## Ag2F9FeK3 [C2/m]
r2SCAN+U results
site moments (Ag): -0.28 μB
site moments (Fe): 4.05 μB

## Na3AgPu2S6 [C2/m]
r2SCAN results
site moments (Ag): -0.04 μB
site moments (Pu): 4.06 μB

## CrSiTi [P-62m]
r2SCAN results
site moments (Ti): -0.45 μB
site moments (Cr): 1.73 μB

## Li3PuSe6Ti2 [C2/m]
r2SCAN results
site moments (Pu): 4.80 μB
site moments (Ti): 0.87 μB

## CoPt3 [P-6m2]
r2SCAN results
site moments (Co): 2.30 μB
measured: CoPt3 (Pm-3m): ordered moment = 1.64 μB (for Co, polarized neutron diffraction)

## Cl6CrTl2 [Fm-3m]
r2SCAN+U+rVV10 results
site moments (Tl): -0.09 μB
site moments (Cr): 2.45 μB
site moments (Cl): -0.08 μB

## N6Np3TaU2 [C2/m]
r2SCAN results
site moments (U): -0.72 μB
site moments (Ta): -0.06 μB

## AgS2Yb [I4_1/amd]
r2SCAN results
site moments (Yb): 0.60 μB

## Al8VW2 [C2/m]
r2SCAN results
site moments (V): 0.46 μB
site moments (W): 0.11 μB

## CuNi2Pt [Cmmm]
r2SCAN results
site moments (Ni): 0.66 μB
site moments (Pt): 0.24 μB

## BCoFe [Fmmm]
r2SCAN results
site moments (Fe): 2.40 μB
site moments (Co): 1.50 μB
site moments (B): -0.12 μB

## Ag3Cl2F6Rh [C2/m]
r2SCAN results
site moments (Rh): 0.46 μB
site moments (Cl): 0.10 μB

## C8H24Cl6N2Re [Fm-3m]
r2SCAN+rVV10 results
site moments (Re): 1.83 μB
site moments (Cl): 0.05 μB

## GdNpO4 [P4/mmm]
r2SCAN results
site moments (Gd): 6.87 μB
site moments (Np): 1.94 μB
site moments (O): -0.05 μB

## CuF6Sr2 [Cmce]
r2SCAN results
site moments (Cu): 0.76 μB

## MoO6TaV [P-31c]
r2SCAN+U results
site moments (Ta): 0.05 μB
site moments (V): 1.49 μB
site moments (Mo): 1.28 μB

## Eu2Ge2OSc2 [I4/mmm]
r2SCAN results
site moments (Eu): 6.72 μB
site moments (Ge): -0.07 μB

## FeNi6Zn2 [P-62m]
r2SCAN results
site moments (Fe): 3.01 μB

## Ba2CaPaO6 [P21/c]
r2SCAN results
site moments (Pa): 0.06 μB

## AlBa4Si3 [Pmm2]
r2SCAN results
site moments (Al): 0.07 μB

## FrO8Ru2 [R-3m]
r2SCAN results
site moments (Ru): 0.20 μB

## CeNa2S4Y [P2/m]
r2SCAN results
site moments (Ce): 0.99 μB

## AuPd3 [Pmmn]
r2SCAN results
site moments (Au): 0.04 μB

## C12H14CoN4O6S2 [P2_1/c]
r2SCAN+rVV10 results
site moments (Co): 2.57 μB